Simulation summary

1. Y₂AuSi₂ in P4/mbm, no. 127: r²SCAN nearest neighbours (Si–Si) 2.39 Å, nearest neighbours (Au–Si) 2.72 Å, nearest neighbours (Y–Si) 2.91 Å
2. ScIn₂VO₆ in R3, no. 146: r2SCAN+U shifted to the HSE06 gap refractive index at 589 nm (across c) 2.13, refractive index at 589 nm (along c) 2.06
3. Sr2Ag3InSn4 in P-4m2: r²SCAN interband ε2 (3 eV) 15, interband ε2 (5 eV) 4.6
4. Cd3AsI2Br in Pm, at 300 K: r2SCAN+rVV10 cubic forces at classical thermal displacements percent of harmonic 26, four phonon percent of heat carrying phonons scattering 41, tunnelling percent of conductivity 19
5. C₁₃H₁₈N₂O₅ in P-1, no. 2: r2SCAN+rVV10 nearest neighbours (H–N) 1.01 Å, nearest neighbours (H–O) 1.02 Å, nearest neighbours (C–H) 1.08 Å, nearest neighbours (C–O) 1.22 Å, nearest neighbours (C–N) 1.33 Å, nearest neighbours (C–C) 1.39 Å
6. Pb2SeTe in Pmn21, on the lattice of Sn2SeTe: TASK theoretical smallest direct gap 1.001 eV; vs expt.: unstrained PbSe0.5Te0.5 (alloy, Fm-3m): band gap 0.3 eV (300 K, optical gap)
7. CrMo₂Se₂S₄ in R3m, no. 160: r2SCAN+rVV10 rms displacement along one axis at 298 K (Cr) 0.081 Å, rms displacement along one axis at 298 K (Mo) 0.066 Å, rms displacement along one axis at 298 K (Se) 0.086 Å, rms displacement along one axis at 298 K (S) 0.077 Å
8. Mn₅VO₁₂ in C2/m, no. 12: r2SCAN+U+rVV10 elastic constant (C11) 372 GPa, elastic constant (C12) 69.3 GPa, elastic constant (C13) 19.9 GPa, elastic constant (C22) 372 GPa, elastic constant (C23) 20.5 GPa, elastic constant (C33) 47.1 GPa
9. Gd₄Cu₂O in I4/mmm, no. 139: r²SCAN bulk modulus 73 GPa
10. Ag₂Mg₃F₈ in C2/m, no. 12: r²SCAN elastic constant (C11) 87.5 GPa, elastic constant (C12) 41.5 GPa, elastic constant (C13) 54.3 GPa, elastic constant (C22) 106 GPa, elastic constant (C23) 49.5 GPa, elastic constant (C33) 101 GPa
11. AgAuSe in P2₁, no. 4: r2SCAN+rVV10 elastic constant (C11) 36.7 GPa, elastic constant (C12) 22.1 GPa, elastic constant (C13) 27.4 GPa, elastic constant (C22) 82.5 GPa, elastic constant (C23) 46.1 GPa, elastic constant (C33) 83.9 GPa
12. C₁₅H₁₉BBr₂Fe in P-1, no. 2: r2SCAN+rVV10 shifted to the HSE06 gap refractive index at long wavelengths 1.79, electronic permittivity 3.19, refractive index at 589 nm 1.83, birefringence at long wavelengths 0.074, birefringence at 589 nm 0.112, Abbe number 24